Calculated properties

- rhombohedral tellurium (Te) (R-3, No. 148), at 0.5 GPa: LDA average volume per atom 31.6 Å³ per atom [observed: Te (P3121) at ambient pressure: volume = 33.94 Å³/atom (diffraction)]
- Cs2PdAs2 (Cmcm): r2SCAN+rVV10 average volume per atom 33.2 Å³ per atom
- orthorhombic ordered YCoSi0.5Ge0.5 (Imma, No. 74): optPBE-vdW average volume per atom 17.9 Å³ per atom
- monoclinic Ti5Se8 (titanium selenide) (C2/m, No. 12): r2SCAN+rVV10 average volume per atom 20.6 Å³ per atom
- tetragonal intermetallic MgTi4Pt5 (P4/mmm, No. 123): r2SCAN average volume per atom 15.4 Å³ per atom
- tetragonal intermetallic Hf4VIr3 (I4/mmm, No. 139): r2SCAN average volume per atom 17.3 Å³ per atom
- Y6C3SeS2 (C2/m): vdW-DF3-opt1 average volume per atom 18.9 Å³ per atom
- VNi (P21/m), -1.6% uniaxial strain along [010]: MEAM (force field) average volume per atom 12.4 Å³ per atom
- A15 Ta3Ge: r2SCAN average volume per atom 17.0 Å³ per atom
- trigonal AlGa2NAs2 (P3m1, No. 156): BEEF-vdW average volume per atom 19.8 Å³ per atom
- rhombohedral ordered In0.2Ga0.8P0.4As0.6 (R3m, No. 160): PET-OMAD-S (machine-learned potential) average volume per atom 22.7 Å³ per atom
- Co2In3 (C2/m): r2SCAN average volume per atom 18.3 Å³ per atom